Simulation summary

Calculations on Sr$_{2}$Sb (space group P4/nmm) with r²SCAN yield an atomic volume of 37 Å³ per atom. Measurements on Sr2Sb (I4/mmm) find a volume of 36.29 Å³/atom (diffraction).
Calculations on Na$_{4}$Te$_{3}$ (space group I-43d) with r2SCAN+rVV10 yield an atomic volume of 29 Å³ per atom.
With PBEsol+D3, we obtain for Au$_{2}$S (space group Pn-3m) (+1% equibiaxial strain in (001)) an atomic volume of 23 Å³ per atom. Measurements on unstrained Au2S (Pn-3m) find a volume of 21.09 Å³/atom (diffraction).
Calculations on HfZrTiN$_{3}$ (space group I4mm) with SevenNet-0 (machine-learned potential) yield an atomic volume of 11 Å³ per atom.